DFT results

BaCu2O3 [Pnma] / r2SCAN+U / maximum on-site magnetic moment 0.61 μ_B / net magnetization 0.00 T / energy by which FM order is favored over the best competing order -50.2 meV per magnetic atom
yttrium manganese aluminum oxide (YMnAlO5) [Pbam], (101) facet, top layer half a plane of O, then half a plane of Al, half a plane of Al, YO4, half a plane of O and 2 Mn / r2SCAN+U / sphere-integrated magnetisation of the outermost manganese atoms 2.48 μ_B
sodium calcium bismuth chloride (NaCa2BiCl8) [P2/m] / r2SCAN+rVV10 / first-neighbor distance r(Ca–Cl) 2.67 Å / first-neighbor distance r(Bi–Cl) 2.70 Å / first-neighbor distance r(Na–Cl) 2.72 Å
lanthanum copper oxide (La2Cu2O5) [P4_2/m] / r2SCAN+U / site-averaged Cu spin moment (incl. induced contributions) 1 μ_B
Sr2Zn4Ge3Si [P-4m2] / r2SCAN / incompressibility 67 GPa
corundum-type Ga2O3, point defect Be_Ga, 1-in-16 replacement / r2SCAN / unit-cell edge length a 4.958 Å / c lattice constant 13.53 Å / average bond length at the dopant site (6 nearest neighbors) 2.197 Å / ΔV/V (per-atom volumes) -0.414 %
SeOF [P1] / HSE06 / calculated band gap 3.30 eV
SrGeO4H2 [I-42d], holes / r2SCAN + spin-orbit coupling (remark: The holes are so heavy that they may hop rather than move in bands, which the calculation assumes) / thermopower at 600 K for a doping level of 1e+18 cm⁻³ 844 uV/K / thermopower at 600 K for a doping level of 1e+19 cm⁻³ 646 uV/K / thermopower at 600 K for a doping level of 1e+20 cm⁻³ 448 uV/K / thermopower at 600 K for a doping level of 1e+21 cm⁻³ 249 uV/K
CCl3F3Si [C2/m] / HSE06+D3 / calculated Eg (direct) 7.931 eV
B2 YIr / BEEF-vdW / volume 20.4 Å3/atom [measured: volume = 19.65 Å³/atom (diffraction)]
Zn2Sn2As3N [C2] / r2SCAN (remark: may be too low, without LO-TO splitting) / phonon cutoff frequency 530 cm⁻¹
monoclinic WO3 [P2_1/c], point defect V_O[0], in the oxygen-rich limit, 4e position at fractional coordinates 0.21, 0.01, 1.0 / r2SCAN / E_form 3.59 eV
half-Heusler MgCuSb, -1.5% (001) biaxial strain / PBEsol / N(E) within ~0.2 eV of EF 0.142 states/eV per atom / E_strain 3.439 meV/atom / mean in-plane stress (negative in compression) -1.922 GPa
Y-Ag-Sn compound Y2AgSn [Fm-3m] / AM05 / N(E) within ~0.2 eV of EF 0.977 states/eV per atom / mean carrier speed at the Fermi energy 2.334 10⁵ m/s
Nb3ZrS5Te3 [P3m1] / BEEF-vdW / volume 24.3 Å3/atom
La4Y4SnGe3S2 [Amm2] / WC / N(E) within ~0.4 eV of EF 0.705 states/eV per atom